| Formula | Space group | Case | Method | Remark | Result | expt. |
|---|---|---|---|---|---|---|
| Ga5Ge2 | C2/m | - | r2SCAN | - | E_form 0.03 eV atom⁻¹ | - |
| CuMg2Ta2O8 | C2/c | - | r2SCAN | - | conduction-band effective mass 4.50 m₀ | - |
| In₀.₃₇₅Ga₀.₆₂₅As₀.₈₇₅Sb₀.₁₂₅/In₀.₁₂₅Ga₀.₈₇₅As₀.₆₂₅Sb₀.₃₇₅ interface (substrate: InP(001)) | - | - | HSE06 with spin–orbit coupling | - | conduction band lineup (second layer measured from the first layer) 0.258 eV; valence band lineup (first layer measured from the second layer) -0.164 eV; computed energy gap of the first layer 0.502 eV; computed energy gap of the second layer 0.596 eV | - |
| alpha-As₂Se₃ | - | - | r²SCAN+rVV10 | - | hole eff. mass (6° from c) 0.35 m₀; m*h,b 1.3 m₀; effective mass of holes at 6° to the bc-plane normal 5.7 m₀ | - |
| TiN(001) on ZnGa2O4(001) (spinel structure) | - | - | r²SCAN+rVV10 | - | equilibrium interface separation deq 1.98 angstrom | - |
| C₈H₈Cl₃N₃O₄S₂ | P-1, no. 2 | - | r²SCAN+rVV10 | - | average QTAIM charge of C 0.17 e; average QTAIM charge of H 0.30 e; average QTAIM charge of O -1.39 e; average QTAIM charge of N -1.36 e; average QTAIM charge of S 3.23 e; average QTAIM charge of Cl -0.20 e | - |
| Ag3Ni3PtO8 | C2/m | - | r²SCAN+U | - | atomic volume 12.6 Å^3/atom | - |
| ZrCs₃TeI₅ | Cmmm, no. 65 | - | r²SCAN+rVV10 | - | D_calc 4.41 g/cm^3; energy above the lowest-energy combination of other phases 70 meV atom⁻¹; E_coh per atom 3.28 eV atom⁻¹ | - |
| ordered CdSe₀.₂S₀.₈ | I-4, no. 82 | - | HSE06 | - | computed Eg^dir 1.96 eV | - |
| Ag8GaAl2 | C2/m | - | r2SCAN | - | minimum Ag–Al interatomic distance 2.73 angstrom; minimum Ag–Ga interatomic distance 2.78 angstrom | - |
| AlCuLa₄ | P2₁/m, no. 11 | - | r2SCAN | - | Re(ε) at 633 nm -11; ε2 at 633 nm 24 | - |
| B2 CoZr | - | - | rVV10 | - | E_form -0.33 eV atom⁻¹ | formation enthalpy -71.6 kJ/mol (298 K, direct synthesis calorimetry) |
| PdSe₆Br₂ | P-1, no. 2 | - | r²SCAN+rVV10 and r²SCAN | - | strongest IR peak position 94 cm-1; intensity of the strongest infrared line 45.9 km/mol; ΣI_IR 268 km/mol; highest polar LO phonon frequency 274 cm-1 | - |
| AlGaPbS₄ | P4/nbm, no. 125 | - | vdW-DF3-opt1 | - | E_form -0.92 eV atom⁻¹ | - |
| V₆Mg₂Cu₄O₂₁ | P1, no. 1 | - | r²SCAN+U | - | average QTAIM charge of Cu 1.32 e; average QTAIM charge of Mg 1.77 e; average QTAIM charge of V 2.32 e; average QTAIM charge of O -1.08 e | - |
| SrSe₃ | Pc, no. 7 | - | r²SCAN+rVV10 | - | energy above the ground-state hull 45 meV atom⁻¹; E_coh per atom 3.66 eV atom⁻¹; D_calc 4.77 g/cm^3 | - |
| In₂TeSe₄ | I4/m, no. 87 | samarium on the indium site, in the growth that favours it most | r²SCAN+rVV10 with HSE06 band edges | further charges may be stable | defect formation energy with EF halfway between the VBM and CBM 1.17 eV | - |
| InLiCl₄ | C2/m, no. 12 | - | r²SCAN+rVV10 | - | electric field gradient Vzz at Li 0.055 ×10²¹ V/m²; Li-site field-gradient asymmetry parameter 0.21; magnitude of e²qQ/h at the Li site 0.053 MHz; maximum lithium nuclear quadrupole resonance (NQR) frequency 0.027 MHz; electric field gradient Vzz at In -11.5 ×10²¹ V/m²; In-site field-gradient asymmetry parameter 0.19 | - |
| AgRbBr₂ | R-3m, no. 166 | - | GW (G₀W₀@r²SCAN) | - | computed min. direct gap 4.287 eV | - |
| Sc2ZrGa3 | Cmmm | - | r2SCAN | - | E_form -0.57 eV atom⁻¹ | - |
| amorphous C₅₃H₄₀Si₇ (1.927 g/cm3) | - | - | r²SCAN+rVV10 | a learned potential made the glass; this method failed its lab check; its conductivities tend to be low | AF thermal conductivity at 100 K 0.349 W/m·K; AF thermal conductivity at 150 K 0.525 W/m·K; AF thermal conductivity at 200 K 0.663 W/m·K; AF thermal conductivity at 250 K 0.771 W/m·K; AF thermal conductivity at 400 K 0.977 W/m·K; AF thermal conductivity at 500 K 1.06 W/m·K | - |
| ordered K₀.₅Na₀.₅TcO₃ | P4/mmm, no. 123 | - | a learned potential, on a structure that the potential relaxed and DFT didn't | - | V_MLIP (MLIP-relaxed geometry, not DFT-relaxed) 11.29 Å^3/atom; E_f (MLIP energy and geometry, not DFT-relaxed) -1.676 eV atom⁻¹; MLP-predicted formation energy with respect to competing phases for a structure relaxed by the MLP only, without DFT 24 meV atom⁻¹ | - |
| Ba₃SiO₅ | I4/mcm, no. 140 | - | r2SCAN | - | energy above the ground-state hull 0.0 meV atom⁻¹; E_coh per atom 5.93 eV atom⁻¹; D_calc 5.75 g/cm^3 | - |
| InGeO₃ | P-31m, no. 162 | at 600 K | r2SCAN | - | lattice contribution to the thermal conductivity parallel to a 10 W/m·K; lattice contribution to the b-axis thermal conductivity 10 W/m·K; phonon thermal conductivity parallel to c 7.3 W/m·K | - |
| rocksalt EuS | Fm-3m, no. 225 | - | HSEsol | - | computed Eg^dir 0.67 eV | - |
| (0001)-oriented BiTlTe₂ surface | R-3m, no. 166 | - | r²SCAN+rVV10 | - | surface ionization potential 4.27 eV | - |
| ZnBr₃ | C2, no. 5 | - | PBEsol | - | E_form -0.81 eV atom⁻¹ | - |
| cubic CdS(110) grown on tetragonal CdSnP₂(110) | - | - | HSE06 | not checked against measurements | valence band lineup (film measured from the substrate) -0.99 eV; conduction band lineup (film measured from the substrate) -0.09 eV | - |
| Nb₄N₅ | I4/m, no. 87 | -1.6% biaxial strain in the (001) plane | PBEsol | - | lowest zone-center optical phonon frequency (negative if imaginary) 160.2 cm-1 | - |
| face-centered cubic Ag(111) on a cubic CdF₂(111) substrate | - | - | r²SCAN+rVV10 | - | shortest distance across the interface 2.48 angstrom; interface dipole potential step ΔV -0.356 eV | - |
| La₄C₇ | P2₁/c, no. 14 | - | r2SCAN | - | average QTAIM charge of La 1.78 e; average QTAIM charge of C -1.02 e | - |
| Mo₆₂B₂₈Si₁₀ glass | - | - | r2SCAN | a learned potential made the glass; this method failed its lab check | total thermal conductivity at 600 K 10.5 W/m·K | - |